dicalcium aluminate (space group Ima2) by a hybrid's calculation of manganese's light (HSE06 ΔSCF on r2SCAN+U's structure, scaled to measurement) => energy of Mn²⁺'s emission 1.941 eV
HgMg₂S₂Br₂ (space group C2/m) by a hybrid's calculation of manganese's light (HSE06 ΔSCF on r2SCAN+U's structure, scaled to measurement) => energy of Mn²⁺'s emission 1.7 eV
CaAl2O4 (space group P21/m) by a hybrid's calculation of manganese's light (HSE06 ΔSCF on r2SCAN+U's structure, scaled to measurement) => energy of Mn²⁺'s emission 1.826 eV
MgAgPS₄ (space group Pna2₁) by a hybrid's calculation of manganese's light (HSE06 ΔSCF on r2SCAN+U's structure, scaled to measurement) => energy of Mn²⁺'s emission 1.78 eV
lead cadmium zinc bromide Pb₂CdZnBr₈ (space group I4̄) by a hybrid's calculation of manganese's light (HSE06 ΔSCF on r2SCAN+U's structure, scaled to measurement) => energy of Mn²⁺'s emission 2.28 eV
CaY2S4 (space group Fd-3m) by a hybrid's calculation of manganese's light (HSE06 ΔSCF on r2SCAN+U's structure, scaled to measurement) => energy of Mn²⁺'s emission 2.37 eV
SrCa2F6 (space group I4/mmm) by a hybrid's calculation of manganese's light (HSE06 ΔSCF on r2SCAN+U's structure, scaled to measurement) => energy of Mn²⁺'s emission 2.404 eV
Mg2HfO4 (space group C2/m) by a hybrid's calculation of manganese's light (HSE06 ΔSCF on r2SCAN+U's structure, scaled to measurement) => energy of Mn²⁺'s emission 1.704 eV